First-principles data

Within r2SCAN+U, rhombohedral CaNiPd3O8 (R-3m, #166) (remark: without LO-TO splitting) is found to have a top optical phonon of 600 cm-1.
Within r2SCAN with HSE06 band edges, Pt3Mg on a SiO2 substrate (remark: a learned potential made the glass; doubtful) is found to have a hole barrier of 5.21 eV.
Within DFT (r2SCAN), cubic Sc3GaN (Pm-3m, #221) is found to have a rms displacement along one axis at 298 K (Sc) of 0.074 Å, a rms displacement along one axis at 298 K (Ga) of 0.079 Å and a rms displacement along one axis at 298 K (N) of 0.064 Å.
Within DFT (r2SCAN), monoclinic Ba3In2Al (P2_1/c, #14) is found to have a mean Bader charge (Ba) of 1.08 e, a mean Bader charge (In) of -1.23 e and a mean Bader charge (Al) of -0.77 e.
Conduction electrons in orthorhombic RbSrCl3 (Pnma, #62) was studied in r2SCAN+SOC, where its Seebeck coefficient at 600 K (doping 1e+18 per cm³) equals -474 μV/K, its Seebeck coefficient at 600 K (doping 1e+19 per cm³) equals -279 μV/K and its Seebeck coefficient at 600 K (doping 1e+20 per cm³) equals -110 μV/K.
monoclinic BaV(PO4)2 (C2/m, #12) was studied in r2SCAN+U and HSE06, where its static permittivity equals 11.9.
orthorhombic IrGe (Pnma, #62) was studied in LAK, where its volume equals 16.1 Å³/atom. Experiment gives IrGe (Pnma) a volume of 15.37 Å³/atom (diffraction).
tetragonal Mg5AgZn4 (P4/mmm, #123) was studied in DFT (r2SCAN), where its interband ε2 (3 eV) equals 5.3 and its interband ε2 (5 eV) equals 1.4.